1. CoF2 (space group Pa-3): r2SCAN+U and HSE06 electronic permittivity 2.55, ionic permittivity 7.11, refractive index 1.60, birefringence 0.000, reflectance below the gap 0.053, electronic polarisability 2.62 Å³ per formula unit; vs measured: CoF2 (P42/mnm): refractive index = 1.524 (at 589 nm, middle principal value); CoF2 (rutile, P42/mnm): electronic permittivity = 2.25 (single crystal, in the basal plane, 300 K, infrared reflectivity)
2. Zn2TiF8 (space group C2/m): DFT-HSE06 electronic permittivity 2.46, refractive index 1.57, birefringence 0.052, reflectance below the gap 0.049, electronic polarisability 10.1 Å³ per formula unit
3. Mn(SO2)2(AsF6)2 (space group Fdd2): DFT-HSE06 electronic permittivity 2.07, refractive index 1.44, birefringence 0.035, reflectance below the gap 0.032, electronic polarisability 19.3 Å³ per formula unit
4. SrCa(O2)2 (space group C2/m): DFT-r2SCAN electronic permittivity 3.13, ionic permittivity 8.25, refractive index 1.77, birefringence 0.151, reflectance below the gap 0.077, electronic polarisability 8.15 Å³ per formula unit
5. Ga3AsTe2Se (space group Cm): r2SCAN and r2SCAN+rVV10 electronic permittivity 9.51, ionic permittivity 2.94, refractive index 3.08, birefringence 0.091, reflectance below the gap 0.260, electronic polarisability 33.5 Å³ per formula unit
6. Ga3BN4 (space group Cm): DFT-HSE06 electronic permittivity 5.14, refractive index 2.27, birefringence 0.045, reflectance below the gap 0.151, electronic polarisability 11.0 Å³ per formula unit
7. CaAlB3O7 (space group Cmme): DFT-HSE06 electronic permittivity 2.93, refractive index 1.71, birefringence 0.006, reflectance below the gap 0.069, electronic polarisability 9.52 Å³ per formula unit; vs measured: refractive index = 1.717 (johachidolite, at 589 nm, single value)
8. HgBeSe2 (space group Pna2_1): DFT-r2SCAN electronic permittivity 7.69, ionic permittivity 6.26, refractive index 2.77, birefringence 0.148, reflectance below the gap 0.221, electronic polarisability 14.8 Å³ per formula unit
9. KNaZnO2 (space group C2/c): DFT-HSE06 electronic permittivity 2.90, refractive index 1.70, birefringence 0.103, reflectance below the gap 0.068, electronic polarisability 6.91 Å³ per formula unit
10. Ca2GaVO6 (space group P2_1/c): DFT-r2SCAN electronic permittivity 5.79, ionic permittivity 56.1, refractive index 2.41, birefringence 0.026, reflectance below the gap 0.171, electronic polarisability 15.7 Å³ per formula unit
11. Sc2GeO5 (space group C2/c): DFT-HSE06 electronic permittivity 3.44, refractive index 1.85, birefringence 0.018, reflectance below the gap 0.090, electronic polarisability 10.9 Å³ per formula unit
12. orthorhombic AgTaO3 (space group Cmcm): DFT-r2SCAN (remark: has imaginary modes) electronic permittivity 5.97, refractive index 2.44, birefringence 0.012, reflectance below the gap 0.176, electronic polarisability 9.02 Å³ per formula unit, highest polar longitudinal frequency 772 cm-1
13. painite (CaAl9ZrO15(BO3)): DFT-r2SCAN electronic permittivity 3.25, ionic permittivity 9.22, refractive index 1.80, birefringence 0.040, reflectance below the gap 0.082, electronic polarisability 28.5 Å³ per formula unit; vs measured: refractive index = 1.787 (painite, at 589 nm, along c), size of the birefringence = 0.029 (painite, single crystal, at 589 nm)
14. α-AlF3: DFT-HSE06 electronic permittivity 1.91, refractive index 1.38, birefringence 0.002, reflectance below the gap 0.026, electronic polarisability 2.38 Å³ per formula unit; vs measured: refractive index = 1.376
15. BaLaMgNbO6 (space group F-43m): DFT-HSE06 electronic permittivity 4.38, refractive index 2.09, birefringence 0.000, reflectance below the gap 0.125, electronic polarisability 16.5 Å³ per formula unit
16. MnIn2TeO8 (space group Cmmm): DFT-HSE06 electronic permittivity 4.90, refractive index 2.21, birefringence 0.416, reflectance below the gap 0.143, electronic polarisability 19.0 Å³ per formula unit